Calculations on LiNiO6Cl (P312) with PBE (remark: doubtful) yield a low-frequency dielectric constant of 16.1. Calculations on UAuSi (P63/mmc) with PBE yield a formation energy per atom of -0.24 eV/atom. Calculations on OsAsTe (P21/c) (no spin) with r²SCAN yield a formation energy per atom of -0.27 eV/atom. With PBEsol, we obtain for VNb2CN2 (P-6m2, #187) (remark: doubtful) an ωp ∥ c of 1.692 eV. With r²SCAN, for the best-conducting or the mean polarisation, we obtain for L12 zirconium trialuminide (Pm-3m, #221) an Epl of the lowest plasmon mode (best-conducting or average polarization) of 16.36 eV. With PBE, we obtain for TaNbO5 (Pm) (+1.5% uniaxial strain along [001]) a unit-cell parameter a of 3.859 Å, a b-axis length of 3.879 Å, a lattice parameter c of 6.945 Å, a D_calc of 5.941 g/cc, a mean nearest-neighbour (NN) spacing of 1.932 Å and a d_min(O–first shell) of 1.878 Å. With HSE06, we obtain for Ba4Ru3O10 (Cmce, #64) a calculated Eg^dir of 1.59 eV. Calculations on a freestanding sheet of boron nitride (P-6m2, #187) (layer count 1) with r²SCAN+rVV10 yield a cleaving energy of 0.36 J/m^2. Calculations on titanium mononitride (+0.8% [111] uniaxial strain) with PET-OMAD-S (machine-learned potential) (remark: without LO-TO splitting) yield a highest phonon wavenumber at q = 0 (without LO–TO splitting) of 532 cm⁻¹. With r²SCAN, we obtain for CaCu (P63/mmc, #194) (NSP calculation) a formation energy per atom of -0.10 eV/atom. With r²SCAN+rVV10, we obtain for CaIn2AsP (P-3m1, #164) a D_calc of 4.90 g/cc, an energy above the convex hull of competing phases of 4 meV atom⁻¹ and an E_coh of 3.59 eV/atom. With r²SCAN+U, we obtain for Fe4GaMoO8 (Cm, #8) a D_calc of 5.54 g/cc. With r²SCAN, we obtain for Ti7Mo2Al3 (I4/mmm, #139) a calculated bandgap of 0.00 eV. With r²SCAN+U, we obtain for CuVF8 (P21, #4) a largest atom-resolved magnetic moment of 1.16 μB, a μ_0M_s of 0.00 T and an energy advantage of parallel spin alignment over the best alternative arrangement of -113 meV per magnetic atom. Calculations on a sheet of Bi2SSeTe (-1.5% biaxial strain in its plane) with r²SCAN yield a lowest ω_opt(Γ) (< 0 if imaginary) of 40.91 cm⁻¹. Calculations on 2H-tantalum(IV) sulfide (P63/mmc, #194) with r²SCAN+rVV10 yield a D_calc of 6.96 g/cc and a density of states at the Fermi level of 0.56 per eV per atom. Experiment gives it a density of 6.86 g/cm³ (hexagonal). Calculations on Sn3Br2Cl4 (Amm2, #38) with optB86b-vdW yield a formation energy per atom of -1.06 eV/atom. With r²SCAN, we obtain for antifluorite potassium monoxide (Fm-3m, #225) a D_calc of 2.43 g/cc, an energy above the convex hull of competing phases of -194 meV atom⁻¹ and an E_coh of 2.68 eV/atom. In experiments on it, the density is 2.32 g/cm³ (CaF2 type) and the cohesive energy is 2.72 eV per atom (heats of formation). With r²SCAN, we obtain for P2O3S2 (R3, #146) a V/N of 17.2 Å³ per atom. As measured, P2O3S2 (I-4c2) has a volume of 20.20 Å³/atom (diffraction). Calculations on NiPtInSb (P3m1, #156) with phonons alone in r²SCAN, at 300 K yield a r2SCAN electron mean free path at 300 K of 12.8 nm. Calculations on TaSeF3 (Imm2) with HSE06 yield a calculated Eg^dir of 3.43 eV. With r²SCAN, we obtain for Cs2RhH5 (P4/mmm, #123) a formation energy per atom of -0.28 eV/atom. Calculations on LiMnRuCl6 (C2, #5) with r²SCAN+U+rVV10 yield a D_calc of 3.24 g/cc and an energy above the convex hull of competing phases of 2 meV atom⁻¹. With PBEsol, Reuss's bound at 300 K, we obtain for Th3Bi4 (I-43d) a bulk modulus in the Reuss approximation at 300 K calculated with the PBEsol functional of 75 GPa.